Crystal  Space group  Case  Method  Bulk modulus [GPa]  observed
MgCoB4  Pbam  -  DFT-r2SCAN  211  -
K₂NaFeO₃  Cmme, orthorhombic  -  r2SCAN+U  59  -
BiGa₂OF₇  Imm2, orthorhombic  -  DFT-r2SCAN  68  -
Ca3Au2Ga7  R-3m  -  DFT-r2SCAN  69  -
Dion–Jacobson RbCa₂Ta₃O₁₀  -  -  DFT-r2SCAN  103  -
hexagonal LuMnO₃  P6₃cm, hexagonal  -  rVV10  164  -
hexagonal ReB₂  P6₃/mmc, hexagonal  -  optB88-vdW  332  bulk modulus = 360 GPa (hexagonal ReB2, synchrotron powder XRD in diamond anvil cell)
defect chalcopyrite CdAl2Se4  I-4  -  r2SCAN+rVV10  41  bulk modulus = 52.1 GPa (tetragonal, chalcopyrite type, Birch-Murnaghan fit)
C₂₃H₂₈N₂O₅  C2, monoclinic  -  r2SCAN+rVV10  10  -
TaNbInC  P6̄m2, hexagonal  -  PET-MAD-S 1.6 (machine-learned potential)  128  -
In2CrTeO8  Cmmm  -  PET-OMat-S (machine-learned potential)  155  -
BaInAl₂Ge  Imm2, orthorhombic  -  DFT-PBEsol  52  -
BaSr5O6  C2/m  -  DFT-r2SCAN  90  -
Ba₂Ag₂Zn₃  C2/m, monoclinic  -  DFT-r2SCAN  37  -
AlTaO₄  I4̄m2, tetragonal  -  DFT-r2SCAN  198  -
Y₄Ru₃In  P4/mmm, tetragonal  -  DFT-r2SCAN  102  -
YPtGa₄  Cmcm, orthorhombic  -  DFT-r2SCAN  102  -
MnScGaS₄  Pnma, orthorhombic  -  DFT-r2SCAN  71  -
RhZnSn  F4̄3m, cubic  -  DFT-PBEsol  123  -
Y3Ni2Sn4  C2/m  -  DFT-r2SCAN  83  -
MnAlSi  P4/nmm, tetragonal  -  DFT-r2SCAN  135  -
Cr₄TiTe₈  P3̄m1, trigonal  -  r2SCAN+rVV10  50  -
LaYTeO6  P-31c  -  DFT-r2SCAN  124  -
RuRh₂Au  P4/mmm, tetragonal  -  DFT-r2SCAN  243  -
chalcopyrite AgGaTe₂  -  -  r2SCAN+rVV10  49  bulk modulus = 35.7 GPa (chalcopyrite)
Fe(PO₄)F  C2/c, monoclinic  -  r2SCAN+U  29  -
Ca2YTaN4  P2/m  -  DFT-r2SCAN  168  -
La2RuRh3As4  P-4m2  -  DFT-r2SCAN  147  -
Sr₃NiZn₃  C2/m, monoclinic  -  DFT-r2SCAN  31  -
tongbaite (Cr₃C₂)  -  -  revTPSS  345  bulk modulus = 319 GPa (polycrystal, ultrasonic interferometry)
CrVS₃  P2₁/m, monoclinic  -  DFT-r2SCAN  71  -
PbGeSeO₆  P312, trigonal  at the lattice parameters of PbGeTeO₆  DFT-PBEsol  84  -